GGA-PBEsol run on In3AlSbP2As (Ima2), +2% biaxial strain in the (001) plane finished: volume per atom = 27 Å³ per atom
r²SCAN run on Zr4InC2 (Cmcm) finished: ρ_ph(300 K) along the best-conducting direction (r2SCAN) = 25.67 μΩ-cm
r2SCAN+rVV10 run on Ba2LaAl2As4 (C2/m) finished: Bader partial charge averaged over Ba sites = 1.29 e, Bader partial charge averaged over La sites = 1.60 e, Bader partial charge averaged over Al sites = 1.84 e, Bader partial charge averaged over As sites = -1.96 e
SevenNet-l3i5 (machine-learned potential) run on LaAuSn (P63mc), (11-20) facet, slab thickness = 4.8 Å finished: surface energy per unit area = 0.8 J/m^2
r2SCAN+rVV10 run on La3SbN (P63/mmc) finished: color coordinate L* = 60, CIE 1976 a* coordinate = 7, b* (CIELAB color) = -5, metric chroma C*_ab = 8
GGA-PBEsol run on Ga3In2P4Sb (Cm), constrained to the Ga3In2As4Sb lattice finished: lowest ω_opt(Γ) (< 0 if imaginary) = 56.15 cm⁻¹
r²SCAN run on ThPt2B2C (I4/mmm) finished: volume per atom = 13 Å³ per atom
r2SCAN+SOC run on Rb2PbSnO4 (Pmn21) finished: r2SCAN+SOC band gap = 2.84 eV
r²SCAN run on Zr2FeAg (P4/mmm) finished: shortest Zr–Fe distance = 2.77 Å, shortest Zr–Ag distance = 3.02 Å
r²SCAN run on K3Os2P3 (P21/m) finished: D(E_F) = 0.62 per eV per atom
r2SCAN+rVV10 run on CaMn2Sb2 (P-3m1) finished: shear modulus of elasticity = 27.8 GPa, tensile modulus = 70.0 GPa, Poisson's ratio = 0.26, calculated density = 5.03 g cm⁻³, bulk modulus of elasticity = 48.3 GPa, universal anisotropy index A^U = 0.41 [measured: bulk modulus 42 GPa (single crystal, single-crystal XRD in a diamond anvil cell below 5.4 GPa)]
r²SCAN run on Cu2CdGeTe4 (I-4), biaxial ε_∥ = -1.5%, (001) plane finished: volume per atom = 28 Å³ per atom